Benchmark for Mg3Si4O10(OH)2 (P-1)

Formation energy
- calculated, r²SCAN+rVV10: -2.84 eV/atom
- calculated, r2SCAN: -2.806 eV/atom
- lab: -1415 kcal/mol, or -2.922 eV/atom (formation enthalpy, 298 K)
- lab: -5915.9 kJ/mol, or -2.9197 eV/atom (formation enthalpy, 298 K)

Static dielectric constant
- calculated, r²SCAN and r²SCAN+rVV10: 5.29
- lab: 9.41 (talc, natural mineral)
- lab: 5 (talc, microwave or radio frequency)
- lab: 8.9 (talc, single crystal, 298 K, along optic axis)
- lab: 5.3 (powder, immersion method)

Bulk modulus
- calculated, r²SCAN+rVV10: 58 GPa
- lab: 35.5 GPa (talc, isothermal, Birch-Murnaghan fit, in situ P-V-T diffraction)

Volume
- calculated, r2SCAN: 10.86 Å³/atom
- calculated, r²SCAN+rVV10: 10.56 Å³/atom
- lab: 10.80 Å³/atom (diffraction)
- lab: 10.12 Å³/atom (diffraction)

Density
- calculated, r²SCAN+rVV10: 2.84 g/cm³
- calculated, r2SCAN: 2.76 g/cm³
- lab: 2.8 g/cm³ (talc, mineral specific gravity)
- lab: 2.75 g/cm³ (talc, specific gravity of mineral)